r²SCAN run on In4PAsSb2 (space group I-4, no. 82) finished: lowest zone-center optical phonon frequency (negative if imaginary) = 48.54 cm⁻¹
PET-OMAD-S (machine-learned potential) run on Nb2SiAs (space group P63/mmc) finished: lowest zone-center optical phonon frequency (negative if imaginary) = 108.3 cm⁻¹
PBEsol run on CdNaSi (space group P4/nmm, no. 129) finished: lowest zone-center optical phonon frequency (negative if imaginary) = 84.18 cm⁻¹, phonon-limited in-plane resistivity ρab at 300 K = 12.43 uOhm cm, phonon-limited resistivity along the c axis at 300 K = 51.16 uOhm cm, electron-phonon coupling constant λ = 0.316, electron mean free path at 300 K = 11.22 nm
PBEsol run on Ti2WZrC4 (space group I-4m2, no. 119) finished: lowest zone-center optical phonon frequency (negative if imaginary) = 178.7 cm⁻¹, phonon-limited in-plane resistivity ρab at 300 K = 40.67 uOhm cm, phonon-limited resistivity along the c axis at 300 K = 39.13 uOhm cm, electron-phonon coupling constant λ = 0.819, electron mean free path at 300 K = 3.627 nm
r²SCAN run on TiTaW2 (space group P4mm) finished: lowest zone-center optical phonon frequency (negative if imaginary) = 110.1 cm⁻¹, phonon-limited in-plane resistivity ρab at 300 K = 18.63 uOhm cm, phonon-limited resistivity along the c axis at 300 K = 30.53 uOhm cm, electron-phonon coupling constant λ = 0.831, electron mean free path at 300 K = 3.521 nm
PBEsol run on NbZr2TaN4 (space group P-6m2, no. 187) finished: lowest zone-center optical phonon frequency (negative if imaginary) = 97.23 cm⁻¹, phonon-limited in-plane resistivity ρab at 300 K = 31.86 uOhm cm, phonon-limited resistivity along the c axis at 300 K = 16.83 uOhm cm, electron-phonon coupling constant λ = 0.430, electron mean free path at 300 K = 6.011 nm
PBE run on alpha-AlLiO2 finished: lowest zone-center optical phonon frequency (negative if imaginary) = 229.8 cm⁻¹
MACE-MPA-0 (machine-learned potential) run on ZrHfB2 (space group P4/mmm, no. 123) finished: lowest zone-center optical phonon frequency (negative if imaginary) = 114.8 cm⁻¹
PBEsol run on tetragonal MgF2, P = 2 GPa finished: lowest zone-center optical phonon frequency (negative if imaginary) = 73.83 cm⁻¹, mean κ_lat (T = 300 K) = 20.96 W/mK, phonon thermal conductivity κph in the plane normal to c at 300 K = 17.48 W/mK, lattice thermal conductivity κL along c at 300 K = 27.91 W/mK, κl,avg (300 K, no isotope scattering) = 21.24 W/mK [expt.: MgF2 (P42/mnm) at ambient pressure: thermal conductivity 15 W/(m K) (293 K), thermal conductivity 21 W/(m K) (single crystal, in the basal plane); MgF2 (rutile, P42/mnm) at ambient pressure: thermal conductivity 21 W/(m K) (single crystal, along c, 300 K)]
PET-MAD-S 1.6 (machine-learned potential) run on Sn2AgPd2Au (space group P-3m1, no. 164) finished: lowest zone-center optical phonon frequency (negative if imaginary) = 32.04 cm⁻¹
PET-OMat-S (machine-learned potential) run on MoNbS4 (space group Cmmm) finished: lowest zone-center optical phonon frequency (negative if imaginary) = 42.24 cm⁻¹
PET-OMat-S (machine-learned potential) run on CsCl-type AlRu, +4.5% shear, axes [110] and [001] finished: lowest zone-center optical phonon frequency (negative if imaginary) = 274.7 cm⁻¹
PBEsol run on 2H-SiC (space group P63mc), -0.8% biaxial strain in the (0001) plane finished: lowest zone-center optical phonon frequency (negative if imaginary) = 252.9 cm⁻¹, mean κ_lat (T = 300 K) = 536.5 W/mK, phonon thermal conductivity κph in the plane normal to c at 300 K = 563.6 W/mK, lattice thermal conductivity κL along c at 300 K = 482.5 W/mK, κl,avg (300 K, no isotope scattering) = 613.5 W/mK [expt.: unstrained SiC (4H, P63mc): thermal conductivity 4.9 W/(cm K) (298 K, high purity), thermal conductivity 345 W/(m K) (single crystal, along c, 300 K, semi-insulating); unstrained SiC (6H, P63mc): thermal conductivity 490 W/(m K) (single crystal, in the basal plane, 300 K, high purity)]
MACE-MPA-0 (machine-learned potential) run on TaNbC (space group P3m1) finished: lowest zone-center optical phonon frequency (negative if imaginary) = 133.2 cm⁻¹
Stillinger-Weber (force field) run on 2H-ZnS finished: lowest zone-center optical phonon frequency (negative if imaginary) = 84.92 cm⁻¹
PET-OMat-S (machine-learned potential) run on Al2GaP2Sb (space group P3m1, no. 156) finished: lowest zone-center optical phonon frequency (negative if imaginary) = 56.99 cm⁻¹
PBEsol run on IrMoWTa (space group F-43m, no. 216) finished: lowest zone-center optical phonon frequency (negative if imaginary) = 86.18 cm⁻¹
PBEsol run on hexagonal La2O3, uniaxially strained by -3.6% along [0001] finished: lowest zone-center optical phonon frequency (negative if imaginary) = 108.5 cm⁻¹, mean κ_lat (T = 300 K) = 5.108 W/mK, phonon thermal conductivity κph in the plane normal to c at 300 K = 4.747 W/mK, lattice thermal conductivity κL along c at 300 K = 5.830 W/mK, κl,avg (300 K, no isotope scattering) = 5.109 W/mK
PBEsol run on Sr2NI (space group R-3m, no. 166) finished: lowest zone-center optical phonon frequency (negative if imaginary) = 65.93 cm⁻¹, mean κ_lat (T = 300 K) = 2.803 W/mK, phonon thermal conductivity κph in the plane normal to c at 300 K = 3.158 W/mK, lattice thermal conductivity κL along c at 300 K = 2.095 W/mK, κl,avg (300 K, no isotope scattering) = 2.806 W/mK
PET-OMat-S (machine-learned potential) run on TaRu2Ti (space group P4/mmm, no. 123) finished: lowest zone-center optical phonon frequency (negative if imaginary) = 128.6 cm⁻¹
PBEsol run on In3Lu (space group Pm-3m, no. 221) finished: lowest zone-center optical phonon frequency (negative if imaginary) = 89.23 cm⁻¹, electron-phonon coupling constant λ = 0.462, electron mean free path at 300 K = 10.20 nm
SevenNet-0+D3(BJ) (machine-learned potential) run on NaCl, (001) plane strained biaxially by -0.75% finished: lowest zone-center optical phonon frequency (negative if imaginary) = 163.9 cm⁻¹
PBEsol run on rock-salt ZrN (space group Fm-3m), -2% biaxial strain in the (001) plane finished: lowest zone-center optical phonon frequency (negative if imaginary) = 479.3 cm⁻¹, phonon-limited in-plane resistivity ρab at 300 K = 9.123 uOhm cm, phonon-limited resistivity along the c axis at 300 K = 12.25 uOhm cm, electron-phonon coupling constant λ = 0.663, electron mean free path at 300 K = 6.741 nm [expt.: unstrained ZrN (Fm-3m): electron–phonon coupling constant 0.627 (by McMillan's formula from the critical temperature); unstrained ZrN (cubic (A1), Fm-3m): resistivity 13.6 μΩ cm; unstrained ZrN (fcc, Fm-3m): resistivity 21 μΩ cm]
LAK run on B2PSb (space group R3m, no. 160) finished: lowest zone-center optical phonon frequency (negative if imaginary) = 164.7 cm⁻¹
PBEsol run on PtMo2Nb (space group P42/mmc, no. 131) finished: lowest zone-center optical phonon frequency (negative if imaginary) = 61.84 cm⁻¹
PET-MAD-S 1.6 (machine-learned potential) run on CaCu2 (space group I4/mmm) finished: lowest zone-center optical phonon frequency (negative if imaginary) = 132.5 cm⁻¹
PBEsol run on rhombohedral perovskite AlLaO3, (0001) plane strained biaxially by +0.5% finished: lowest zone-center optical phonon frequency (negative if imaginary) = 45.49 cm⁻¹, mean κ_lat (T = 300 K) = 8.035 W/mK, phonon thermal conductivity κph in the plane normal to c at 300 K = 7.291 W/mK, lattice thermal conductivity κL along c at 300 K = 9.522 W/mK, κl,avg (300 K, no isotope scattering) = 8.041 W/mK [expt.: unstrained AlLaO3 (R-3c): thermal conductivity 11.5 W/(m K) (295 K, dc heated bar), thermal conductivity 9 W/(m K) (295 K), thermal conductivity 32 W/(m K) (single crystal, substrate at superconducting YBCO bolometer operating temperature)]
r²SCAN run on ZrHfCAs (space group P3m1, no. 156) finished: lowest zone-center optical phonon frequency (negative if imaginary) = 143.4 cm⁻¹, phonon-limited in-plane resistivity ρab at 300 K = 91.13 uOhm cm, phonon-limited resistivity along the c axis at 300 K = 192.0 uOhm cm, electron-phonon coupling constant λ = 1.228, electron mean free path at 300 K = 1.794 nm
PBEsol run on InCuTi2 (space group I4/mmm, no. 139) finished: lowest zone-center optical phonon frequency (negative if imaginary) = 129.2 cm⁻¹
PET-OMAD-S (machine-learned potential) run on AlPbGeH (space group P3m1, no. 156) finished: lowest zone-center optical phonon frequency (negative if imaginary) = 17.31 cm⁻¹
TPSS run on HfTeF2 (space group P4/mmm) finished: lowest zone-center optical phonon frequency (negative if imaginary) = -91.65 cm⁻¹
r²SCAN run on HfMoN2 (space group P-6m2), on the lattice of HfNbN2 finished: lowest zone-center optical phonon frequency (negative if imaginary) = 78.99 cm⁻¹